Task: estimate the GW (G0W0@PBE) result for CaTiPb₂O₆ (P4mm) (+1.5% (001) biaxial strain).
Answer: computed smallest direct gap 2.363 eV

Task: estimate the r²SCAN result for the (1 1 1) face of Mg₃PdO₂(BO₃)₂ (C2/m) (O-terminated, with half a plane of Mg₂B₂, 2 O, O and MgPd beneath, from the bulk band edges).
Answer: surface ionization energy 7.0 eV

Q: What does r²SCAN give for dilute-limit Mn incorporation in 4H hexagonal Ag (remark: it replaces Ag)?
A: The heat of solution from its element is 0.22 eV, the heat of solution at saturation is 0.26 eV, the change of volume is -1.1 Å³ per solute atom and the solute moment is 4.4 μB.

Task: estimate the r2SCAN+rVV10 result for Cu(AsF₆)₂ (P1̄).
Answer: highest phonon frequency 789 cm-1, highest longitudinal phonon frequency at gamma 789 cm-1, mean phonon frequency 347 cm-1, Debye temperature of the mean phonon frequency 665 K, widest phonon gap 72 cm-1 and zero point energy 64.4 meV/atom

Task: estimate the vdW-DF-cx result for CuZn (Pmmn).
Answer: volume 12 Å³/atom
Experiment gives CuZn (Pm-3m) a volume of 12.77 Å³/atom (diffraction).

Q: What does PET-MAD-S 1.6 (machine-learned potential) give for Ti4ZrC2Se (P-6m2) (remark: without LO-TO splitting)?
A: The top optical phonon is 578 cm-1.

Task: estimate the r2SCAN+U result for Cd(VO)₂(PO₄)₂ (P2₁/c).
Answer: electron mass (at 33° from the normal to the bc plane) 49 m_e

Q: What does r²SCAN give for the (0 1 0) face of PdF₄ (Fdd2) (terminated by half a plane of F, with half a plane of F and Pd beneath, from the bulk band edges) (remark: The electron affinity lies outside the usual range, so it may be wrong)?
A: The surface ionization energy is 10.9 eV.

Task: estimate the r2SCAN+U result for La₂NiGaO₆ (C2/m).
Answer: mean electron mass 1.70 m_e

Q: What does r²SCAN give for Al₂TeO₆ (P321)?
A: The energy above hull is 66 meV/atom, the cohesive energy is 5.26 eV/atom, the density is 5.33 g/cm³ and the formation energy with spin-orbit coupling is -2.306 eV/atom.

Task: estimate the r2SCAN with spin–orbit coupling result for C₂₀H₂₂MnN₁₂O₄ (P1̄).
Answer: spin magnetisation 0.11 T

Q: What does r²SCAN give for Cs₄B₆Bi₅Sb₆ (F23) (temperature: 300)?
A: The share of the heat-carrying phonons' scattering that is by four-phonon collisions at 300 K by the Boltzmann equation in r2SCAN is 9.0 % and the free path beyond which half of the heat is carried at 300 K by the Boltzmann equation in r2SCAN is 13.7 nm.